First-principles data

formula & symmetry & case & theory & remark & result & lab value \\
\hline
Pd2HgP2S2 & P2_1/c, no. 14 & - & r²SCAN+rVV10 & without LO-TO splitting & maximum zone-center phonon frequency (no LO-TO splitting) 474 cm^-1 & - \\
Ba2LaSc2NbO9 & P-3m1, no. 164 & - & DFT-r2SCAN & - & crystallographic density D_x 5.94 g/cc; ΔE vs. competing phases 60 meV per atom; cohesive energy E_c 6.70 eV atom⁻¹ & - \\
TaSiB2 & R-3m & on the lattice of TaSiC2 & DFT-PBEsol & - & minimum optical phonon frequency ω_min at the Γ point (imaginary modes negative) 169.2 cm^-1 & - \\
La3Mg3Ni2Au & Pnma & (121) surface, no spin & DFT-r2SCAN & - & surface energy σ 0.96 J/m2 & - \\
FeNi2 & Cmcm, no. 63 & - & SevenNet-0 (machine-learned potential) & - & G_VRH 50.11 GPa; VRH-averaged elastic modulus E 135.4 GPa; Γ-point frequency of the computational cell's topmost phonon branch 272.6 cm^-1; E − E(I4/mmm ordering) -52.37 meV per atom & - \\
ScNiAs & Pnma, no. 62 & - & r²SCAN+rVV10 & - & crystallographic density D_x 6.59 g/cc; ΔE vs. competing phases -35 meV per atom; cohesive energy E_c 5.17 eV atom⁻¹; DOS(E_F) 0.05 per eV per atom & - \\
zinc-blende beryllium sulphide & F-43m, no. 216 & - & PET-OMAD-S (machine-learned potential) & - & G_VRH 62.59 GPa; VRH-averaged elastic modulus E 153.2 GPa; elastic stiffness coefficient c11 151.3 GPa; elastic stiffness coefficient c12 63.28 GPa; elastic stiffness coefficient c44 79.21 GPa; Γ-point frequency of the computational cell's topmost phonon branch 645.3 cm^-1 & - \\
MoSeTe & R3m, no. 160 & (0001) in-plane biaxial strain of -1.2% & DFT (LDA) & - & minimum optical phonon frequency ω_min at the Γ point (imaginary modes negative) 141.3 cm^-1 & - \\
rock-salt ScN & Fm-3m & - & DFT-PBEsol & - & bulk elastic modulus 213 GPa & bulk modulus = 221 GPa (powder, synchrotron XRD in a diamond anvil cell to 53.9 GPa) \\
GaAl2P2As & I-4m2, no. 119 & - & DFT-PBE & - & theoretical lowest direct bandgap 1.681 eV & - \\
θ-aluminum oxide & C2/m, no. 12 & (100) surface plane, 5.8 Å thick film & DFT-HSE06 & - & theoretical lowest direct bandgap 5.896 eV & bulk Al2O3 (α, R-3c): band gap = 8.8 eV (300 K) \\
KO3Br & R3m, no. 160 & - & PET-OMAD-S (machine-learned potential) & - & bulk elastic modulus 18 GPa & bulk modulus = 18.8 GPa (powder, high-pressure X-ray diffraction) \\